| compound | symmetry | system | observed | functional | remark | result |
|---|---|---|---|---|---|---|
| C7H5N3OS | P2_1/c | - | - | r2SCAN+rVV10 | - | m_h* at 10° from [10−1] 3.2 mₑ; m_h* at 20° from [101] 6.2 mₑ; hole mass along the b-axis 10 mₑ |
| LiAl2NbO6 | R3 | - | - | DFT (r2SCAN) | - | bulk elastic modulus 183 GPa |
| AlSn4 | P2/c | - | - | DFT (r2SCAN) | - | volume-normalized absorption cross section of a small nanosphere in water (400–700 nm) 6.6 μm²/μm³; volume-normalized absorption cross section of a small nanosphere in water (700–1350 nm) 1.6 μm²/μm³ |
| Li4MnTe3 | P-3m1 | - | - | HSE06+D3 | - | maximum on-site magnetic moment 4.43 Bohr magnetons; magnetisation μ_0M 0.00 T; energy advantage of parallel spin alignment over the best alternative arrangement -55 meV per magnetic atom |
| AlTaO4 | C2/m | interstitial O | - | r2SCAN with HSE06 band edges | further charges may be stable | number of singly occupied orbitals in the +2 charge state 0.00; number of singly occupied orbitals in the +1 charge state 1; number of singly occupied orbitals in the 0 charge state 0.00; number of singly occupied orbitals in the -2 charge state 0.00 |
| Au2SnSb2 | R-3m | (0001)-plane biaxial strain: +1.5% | - | DFT (r2SCAN) | - | lattice parameter a 4.207 angstrom; unit-cell parameter c 23.76 angstrom; theoretical density 10.34 g/cm^3; average nearest-neighbour interatomic distance 2.858 angstrom; shortest center-to-vertex distance in the Sb coordination polyhedron 2.864 angstrom; maximum first-shell Sb–neighbour separation r_max 3.076 angstrom |
| ordered Ga0.25Al0.75N | Pm | Ga(2p) photoemission peak, reference: gallium, in space group 64 | - | DFT (r2SCAN) | - | core-level-to-VBM binding energy difference 1115.24 eV; shift in binding energy -1.16 eV; initial-state shift -2.77 eV; final-state screening contribution to the chemical shift 1.60 eV |
| GeSbCl | P2/m | - | - | r2SCAN+rVV10 | - | calculated band gap 0.9 eV |
| alpha-CsCl | Pm-3m | - | band gap 8.3 eV | PBE0 | - | calculated band gap 7.2 eV |
| SrLa2B18 | P4/mmm | - | - | DFT (r2SCAN) | - | position of the reflectivity dip 710 nm; R_min at the reflectivity dip 7 % |
| Hf3Ir2Au3 | P-62m | - | - | DFT (r2SCAN) | - | mean Hf Bader volume 12.6 Å³; mean Ir Bader volume 21.3 Å³; mean Au Bader volume 21.9 Å³ |
| Zr3N | Cmme | - | - | DFT (r2SCAN) | - | number of electrons outside the atoms per formula unit 0.11 |
| RuPt2RhAl2 | P-4m2 | - | - | DFT (PBEsol) | - | E_f -0.1 eV per atom |
| Sr3Al2 | Cmmm | - | - | DFT (r2SCAN) | - | relative change in magnetic moment per unit volumetric strain, (dM/M)/(dV/V) -1.34; bulk modulus −V(∂P/∂V) 22.9 GPa |
| HfPt5Al | P4/mmm | - | - | DFT (r2SCAN) | - | ε″ (interband, 3 eV) 26; ε″ (interband, 5 eV) 8.7 |
| PtGe2 in contact with CdS(10-10) | - | - | - | DFT (r2SCAN) | - | interface energy E_int 1.00 J/m² |